the yttrium aluminum silicide Y₂Al₃Si₄ (Cmce) was studied in r²SCAN, where its wavelength of the dip in reflectivity equals 440 nm and its reflectivity at the bottom of the spectral dip equals 61 %.

Within LDA, ordered Mg₀.₅Hg₀.₅O (R3̄m) is found to have a lowest Γ-point phonon frequency excluding acoustic modes (imaginary reported as negative) of 138.0 cm^-1.

cubic CeO₂ was studied in r²SCAN, where its V/N equals 13.4 A^3/atom. In the lab, it shows a volume of 13.18 Å³/atom (298 K, diffraction).

F on O's site next to S on O's site in β-Ga2O3 (C2/m) was studied in r²SCAN, where its metastable ε(4+/3+) − Ev equals -0.44 eV, its metastable ε(3+/2+) − Ev equals 0.66 eV and its metastable ε(2+/+) − Ev equals -0.01 eV.

Within r²SCAN, phosphorus interstitial migration in α-quartz GeO₂ (P3₁21) (1- charge state) (remark: In r2SCAN a form with the displaced host atom further from the guest, or the host further rearranged, lies up to 0.3 eV below the lowest compact form) is found to have an energy barrier for three-dimensional migration of 2.05 eV.

Within r2SCAN+rVV10, a film of ZrSi₂(010) on NaMgF₃(010) (remark: this method failed a lab check: work of separation) is found to have an interface separation energy of 1.21 J m-2.

the calcium magnesium telluride Ca₄MgTe₅ (R3̄m) was studied in r2SCAN+rVV10, where its mh (∥ ab) equals 0.77 m0 and its m*h,∥c equals 0.48 m0.

Within PBEsol+DMFT, the scandium cobalt boride ScCo₃B₂ (P6/mmm) is found to have a largest paramagnetic-state d-shell local moment at long times of 0.129 Bohr magnetons, a max. instantaneous d moment of 1.410 Bohr magnetons and a quasiparticle mass enhancement of 1.296.

At6 Fr2 Nb1 (I4/mmm) was studied in r2SCAN+rVV10, where its principal component of the electric field gradient at the francium site equals -3.41 ×10²¹ V/m², its Fr quadrupolar asymmetry parameter ηQ equals 0.00, its principal component of the electric field gradient at the niobium site equals 11.3 ×10²¹ V/m², its Nb quadrupolar asymmetry parameter ηQ equals 0.00, its unsigned quadrupole coupling constant (QCC) of Nb equals 87.1 MHz and its highest zero-field quadrupole resonance frequency of the Nb nuclei equals 14.5 MHz.

the lanthanum tin phosphide La₁₀Sn₃P₃ (P6̄2m) was studied in r²SCAN, where its real part of the dielectric function at 633 nm equals 2.6 and its imaginary permittivity ε″ at 633 nm equals 15.

a film of PtSb(101̄0) on SrSnO₃(001) was studied in r2SCAN+rVV10 (remark: this method failed a lab check: work of separation), where its interface separation energy equals 0.77 J m-2.

Within GW (G0W0@r2SCAN), beta-Co2As2O7 (C2/m) is found to have a calculated minimum direct band gap of 3.41 eV, a calculated fundamental gap including spin–orbit effects of 3.41 eV, a quasiparticle renormalization factor Z at the VBM of 0.69 and a Z factor at the conduction band edge of 0.81.

Within r2SCAN+SOC, ordered Cd₀.₅Zn₀.₅Se (I4̄2d) is found to have a Sa (undoped, 900 K) of -523 μV K⁻¹ and an intrinsic Seebeck coefficient along the c axis at 900 K of -517 μV K⁻¹.

Cu7Ag (Fm-3m) was studied in PET-OMAD-S (machine-learned potential) (remark: without LO-TO splitting), where its highest phonon wavenumber at q = 0 (without LO–TO splitting) equals 270 cm^-1.

the Ni(111)–Al₂SiO₅(101) interface was studied in r2SCAN+rVV10 (remark: this method failed a lab check: a work of adhesion's change between two substrates), where its work of interfacial separation per unit area equals 0.92 J m-2, its W_adh (upper limit 2 × metal surface energy) equals 0.92 J m-2 and its equilibrium wetting angle θeq equals 129 °.

Mg₃Pt₄In₄ intermetallic (Immm) was studied in r²SCAN, where its mean Bader charge on magnesium atoms equals 1.61 e, its mean Bader charge on platinum atoms equals -1.67 e and its mean Bader charge on indium atoms equals 0.46 e.

Within HSE06+D3, the tin selenide SnSe₂ (I4̄2d) is found to have a calculated minimum direct band gap of 1.96 eV, a calculated fundamental gap including spin–orbit effects of 1.85 eV, a mass density of 5.31 g/cc and a decomposition energy (negative if stable) of 81 meV per atom. Measurements on SnSe2 (P-3m1) find a smallest direct gap of 1.62 eV (optical measurement) and a band gap of 1.0 eV. Measurements on SnSe2 (trigonal, P-3m1) find a density of 6.01 g/cm³.

The (120) surface of Cu2MgSiSe4 (Pmn21) (ending in CuSe over MgSe and Se) was studied in r²SCAN, where its surface formation energy equals 0.27 J m-2.

Within r²SCAN, LaMo2O7F (P2/c) is found to have a V/N of 16.5 A^3/atom.

Within HSE06+SOC, CB electrons in rubidium nickel fluoride Rb₂NiF₆ (Fm3̄m) is found to have a Seebeck coefficient at 600 K and a carrier concentration of 1e+18 cm⁻³ of -798 μV K⁻¹, a Seebeck coefficient at 600 K and a carrier concentration of 1e+19 cm⁻³ of -599 μV K⁻¹, a Seebeck coefficient at 600 K and a carrier concentration of 1e+20 cm⁻³ of -401 μV K⁻¹ and a Seebeck coefficient at 600 K and a carrier concentration of 1e+21 cm⁻³ of -204 μV K⁻¹.

Within HSE, Cs3Tl3VBr8 (R-3m) is found to have a calculated VBM–CBM gap of 3.30 eV.

Within HSE06+BSE, C₂H₈N₂ (P2₁/c) is found to have an exciton binding energy (lowest direct state) of 1.017 eV, a first bright exciton energy EX of 4.782 eV and a refractive index at 589 nm including excitonic effects of 1.714.

Within r²SCAN, the hafnium niobium nitride HfNbN (P4/nmm) (remark: metallic, and in good metals electrons carry most of the heat) is found to have a B/G ratio of 1.85, a longitudinal wave speed cL of 5.80 km/s, a transverse sound velocity of 3.25 km/s, an average elastic wave velocity vm of 3.62 km/s, a Debye temperature of 446 K and a κph,min of 1.2 W/(m K).

Within r²SCAN, Am1 O12 P4 Rb2 (I4̄) is found to have a calculated VBM–CBM gap of 0.70 eV.